Calculated properties

breithauptite (NiSb) by the RPA on formation and cohesion (on r2SCAN's orbitals) → formation energy by the RPA -0.29 eV per atom, cohesive energy by the RPA 3.79 eV per atom [experimental value: formation enthalpy -66 kJ/mol (298 K, thermochemical tables)]
CoCrPd<sub>2</sub> (space group P4/mmm) by MACE-MPA-0 (machine-learned potential) → elastic constant C44 113.4 GPa, Poisson's ratio (Hill average) 0.269, longitudinal speed of sound in a polycrystal 5.432 km/s, transverse speed of sound in a polycrystal 3.055 km/s, elastic Debye temperature 419.7 K
monoclinic HfO<sub>2</sub>, under uniaxial strain of -2.4% in the [100] direction by PBEsol (remark: without LO-TO splitting) → highest zone-center phonon frequency 774 cm⁻¹ [experimental value: unstrained HfO2 (P21/c): highest zone-centre phonon 773 cm⁻¹ (Raman scattering)]
Ba<sub>2</sub>O<sub>6</sub>SeSr (space group Fm-3m) by PET-OMAD-S (machine-learned potential) → shear modulus (Hill average) 56.54 GPa, Young's modulus (Hill average) 145.3 GPa, elastic constant C11 224.0 GPa, elastic constant C12 57.16 GPa, elastic constant C44 43.38 GPa, Poisson's ratio (Hill average) 0.285
KScO2 (space group P63/mmc), on the lattice of KLuO2 by HSE06+BSE → binding energy of the lowest direct exciton 0.831 eV, energy of the lowest bright exciton 4.808 eV, refractive index at 589 nm with excitons 2.050
BiO<sub>6</sub>PtSr<sub>2</sub> (space group C2/m) by r²SCAN → sizes of spin moments (with spin-orbit coupling, Pt) 0.35 μB
CsGeIn (space group P4/nmm) by r²SCAN → electrons per atom (filled shells, Cs 5p) 5.9, band centre from the Fermi level (filled shells, Cs 5p) -10.15 eV, electrons per atom (filled shells, In 5s) 1.1, band centre from the Fermi level (filled shells, In 5s) -5.36 eV, electrons per atom (filled shells, In 5p) 1.8, band centre from the Fermi level (filled shells, In 5p) -3.84 eV
Ho<sub>2</sub>Mn<sub>12</sub>P<sub>7</sub> (space group P-6) by r²SCAN (remark: 4f moments left out) → log moment slope with log volume 1.32, hydrostatic bulk modulus 88.9 GPa